We ran AM05 on CGaTa2 MAX phase ((0001) in-plane biaxial strain of +2.4%) and found that its volume is 14 Å³/atom.
We ran DFT-r2SCAN on AgBe2F6Rb (C2/c) and found that its volume is 14 Å³/atom.
We ran r²SCAN+rVV10 on O8S2Te (C2/m) and found that its volume is 13 Å³/atom.
We ran DFT-PBEsol on FeLaSi (P4/nmm) ((100) in-plane biaxial strain of +3%) and found that its volume is 20 Å³/atom.
When Ga2InLaZn (Imm2) is calculated with DFT-HSE06, the volume is 22 Å³/atom.
We ran DFT-r2SCAN on MgPt2In (P4/mmm) and found that its volume is 16 Å³/atom.
We ran r²SCAN+rVV10 on Cd4Se6Si (Cc) and found that its volume is 26 Å³/atom. In experiments on Cd4Se6Si (Cc), the volume is 25.83 Å³/atom (diffraction).
We ran DFT-r2SCAN on LiO4RbY2 (Cmcm) and found that its volume is 15 Å³/atom.